Calculated properties

compound, symmetry, system, functional, remark, volume [Å³/atom], lab value
Zr2Ti4TaMoGe4, I4mm, -, r²SCAN, -, 16.9, -
tetragonal GdRh₂Si₂ (gadolinium rhodium silicide), "I4/mmm, No. 139", -, rev-vdW-DF2, -, 16.5, -
K2MgCdP2, P-4m2, -, vdW-DF-C09, -, 24.5, -
tetragonal CrHO₂Sr, "P4/mmm, No. 123", -, r²SCAN, -, 11.0, -
B2 CoFe, Pm-3m, -, HSE, -, 11.8, volume = 11.66 Å³/atom (diffraction)
monoclinic Ba₂YTaO₆ (barium yttrium tantalum oxide), "C2/m, No. 12", -, r²SCAN, -, 15.1, -
Cs4Sr4(AsO3)3(BO3), R3, -, r²SCAN, -, 21.9, -
monoclinic SrTi₂O₅ (strontium titanium oxide), "C2, No. 5", -, r²SCAN, -, 12.2, SrTi2O5 (Cmm2): volume = 24.65 Å³/atom (diffraction)
rhombohedral Al₂GeMgO₆, "R-3, No. 148", -, r²SCAN, -, 9.1, -
tetragonal ScGa₂Si (scandium gallium silicide), "P4/mmm, No. 123", -, r²SCAN, -, 16.6, -
tetragonal PtLi₈ intermetallic, "I4/mmm, No. 139", "(001) biaxial strain, ε = -3.6%", r²SCAN, doubtful, 16.5, -
trigonal BaCaCd₂Ag₂ intermetallic, "P-3m1, No. 164", -, HSE, -, 29.1, -